First-principles data

In experiments on La2O3 (P-3m1), the band gap is 5.4 eV (single crystal, optical absorption edge). DD-RSH-CAM with spin-orbit coupling predicts that A-La2O3 has a theoretical band gap of 6.30 eV. DFT-PBE predicts that CsZnGaF6 (Imma) has a theoretical band gap of 3.96 eV.